{"formula": "PtGeP", "sg": "P2₁/c", "xc": "r²SCAN", "volume [A^3/atom]": 17.0}
{"formula": "silver thiocyanate", "sg": "C2/m", "xc": "r²SCAN+D4", "volume [A^3/atom]": 19.6, "observed": "AgSCN (C2/c): volume = 17.71 Å³/atom (diffraction)"}